SrPt4As6 in #148, temperature: 600, bands: hse06, carriers: electrons, doping: 19; phonons at Γ and the response to a field (r2SCAN); static dielectric constant used in AMSET 23.5; effective polar phonon energy 18 meV
ordered Hf0.5Zr0.5Si in #31; r2SCAN meta-GGA (remark: metallic, and in good metals electrons carry most of the heat); bulk/shear modulus ratio 1.52; longitudinal wave velocity 6.08 km s⁻¹; transverse wave speed c_T 3.60 km s⁻¹; mean sound velocity v_m 3.98 km s⁻¹; θ_D 459 K; minimum lattice contribution to the thermal conductivity 1.1 W/m·K
Ti2InC MAX phase; r2SCAN meta-GGA; formation enthalpy -0.79 eV/atom
Y3ScO6 in #146, +0.8% uniaxial strain parallel to [0001]; AK13 (remark: doubtful); reciprocal of the direction-averaged inverse hole effective mass 2.765 m_0
HfIr in #123; PET-OMat-S (machine-learned potential); shear modulus (VRH average) 57.14 GPa; Young's modulus E in the Hill approximation 156.7 GPa; elastic constant C11 273.6 GPa; elastic constant C12 141.5 GPa; elastic constant C13 180.7 GPa; elastic constant C33 282.6 GPa
Mg3In2Sn in #123; r2SCAN meta-GGA; reflectivity (450 nm) 83 %; reflectivity (550 nm) 84 %; reflectivity (633 nm) 77 %; reflectivity (650 nm) 75 %
Nb2WReSe8 in #25, antimony-on-selenium substitution (site 3 of 4), substitution level 1/16; r2SCAN+D3(BJ) (remark: doubtful); ΔE_sub 0.95 eV
tetragonal YNbO4 in I41/a; r2SCAN meta-GGA; energy separation between the two highest valence bands 0.00 eV
Al2S2IBr in Cm, +3.6% shear strain between [010] and [100]; rVV10; frequency of the lowest Γ-point optical mode (negative values denote imaginary frequencies) 38.26 cm⁻¹
Ca2CuAu2 in #71; r2SCAN meta-GGA; V/N 22.2 Å³ per atom
2H-ScCuO2 in P63/mmc; LDA+U; calculated band gap 2.75 eV; vs measured: ScCuO2 (phase not stated): optical gap = 3.3 eV
InSiTe3 in #12; r2SCAN+rVV10; formation enthalpy -0.29 eV/atom
Mg3NbCo8 in #156; r2SCAN meta-GGA; ρλ along the worst axis 13.1 ×10⁻¹⁶ Ω m²; spin polarization of the current 9 %
Dy2O3 in #206, interstitial iron atom; DD-RSH-CAM; zero-phonon transition energy for electron capture by the q = +3 defect 3.97 eV; Franck-Condon shift d_FC for capture of an electron by a center of charge +3 1.42 eV; ⟨ħω⟩ (e⁻ capture, initial q = +3) 59 meV; Huang–Rhys factor (lower bound) for electron capture in the +3 charge state 24.0; classical nonradiative multiphonon (NMP) barrier for electron capture in charge state +3 1.14 eV; peak emission energy E_em for electron capture at charge +3 (if radiative) 2.54 eV
Ag2MgSiTe4 in #121, phosphorus-on-silicon substitution; r2SCAN+rVV10 with HSE06 band edges; N_unpaired (q = +1) 0.00; N_unpaired (q = 0) 1; N_unpaired (q = -1) 0.00
Y2Pt4CuSb3 in #115; r2SCAN meta-GGA; mean atoms-in-molecules (AIM) charge on Y 1.82 e; mean atoms-in-molecules (AIM) charge on Pt -1.18 e; mean atoms-in-molecules (AIM) charge on Cu 0.13 e; mean atoms-in-molecules (AIM) charge on Sb 0.31 e
Hf3Tl on amorphous Al2O3; r2SCAN with HSE06 band edges (remark: a learned potential made the glass; doubtful); hole barrier height 4.49 eV
La3BiO in Pm-3m; r2SCAN+rVV10; formation enthalpy -1.71 eV/atom
In2S3 in #141; r2SCAN meta-GGA (remark: without LO-TO splitting); maximum zone-center phonon frequency (no LO-TO splitting) 364 cm⁻¹; vs measured: highest zone-centre phonon = 367 cm⁻¹ (tetragonal defect spinel, Raman scattering)
Ca3MgIn2 in #65; r2SCAN meta-GGA; shear modulus μ 20.9 GPa; elastic modulus 52.1 GPa; Poisson ratio (ν) 0.25; crystal density 3.57 g cm⁻³; bulk modulus under hydrostatic loading 34.2 GPa; universal anisotropy index (5G_V/G_R + K_V/K_R − 6) 3.2
Ag4CaAs2 in #166; PET-OMat-S (machine-learned potential); frequency of the lowest Γ-point optical mode (negative values denote imaginary frequencies) 48.57 cm⁻¹
Ba2V2O7 in #2, for T = 600 K; r2SCAN meta-GGA; 50% quantile of the κ_L-weighted phonon frequency distribution for a 100 nm grain size 42 cm⁻¹; 90% quantile of the κ_L-weighted phonon frequency distribution for a 100 nm grain size 130 cm⁻¹
WO2 in #225; r2SCAN+U; unsigned on-site spin magnetic moment (W, w/ SOC) 1.12 Bohr magnetons; total m_s (with SOC) 1.98 μB per formula unit
LiNb(PO4)2 in #12; r2SCAN meta-GGA; absolute value of the nuclear quadrupole coupling constant of niobium 25.0 MHz; max. NQR freq. (Nb) 4.09 MHz; principal component of the electric field gradient at the phosphorus site -4.61 ×10²¹ V/m²; asymmetry parameter of the electric field gradient at P 0.27
ordered Cd0.5Zn0.5S in #115, sulfur monovacancy; DD-RSH-CAM (remark: further charges may be stable); E(2+/0) - E_VBM 1.64 eV; E_CBM - E(2+/0) 1.51 eV
orthorhombic bismuth vanadate (001) on a hexagonal Ba4Ta2O9 (0001) substrate; r2SCAN+rVV10 with HSE06 band edges; valence band step from Ba4Ta2O9 to BiVO4 -2.50 eV; conduction band step from Ba4Ta2O9 to BiVO4 -4.55 eV
SrSi6N8 in #44, nitrogen monovacancy, Wyckoff position 4c at (0.21, 0, 0.56); HSE06 hybrid DFT (remark: further charges may be stable); E(-/2-) - E_VBM 4.25 eV; E_CBM - E(-/2-) 0.21 eV; E(2-/3-) - E_VBM 4.45 eV; E_CBM - E(2-/3-) 0.01 eV
Pd5Pt in #189; PET-OMat-S (machine-learned potential); elastic constant C44 27.13 GPa; Poisson's ratio (Hill) 0.401; polycrystalline longitudinal sound velocity 4.150 km s⁻¹; isotropic aggregate V_S 1.690 km s⁻¹; θ_D from the mean sound velocity 229.0 K
MgNi3Sn2 in #191; r2SCAN meta-GGA; reflectance dip wavelength 390 nm; reflectivity at the dip 34 %
LiCaSb in Pnma; HSE06 + SOC; S (undoped, 600 K) 160 μV/K; S (undoped, 900 K) 84 μV/K
crednerite CuMnO2; r2SCAN+U; heat capacity per unit mass at constant volume and 298 K 0.516 J/g·K
GaAs, P migration by the interstitial mechanism, zinc-blende, charge -1; HSE06 hybrid DFT; E_m (3D) 0.91 eV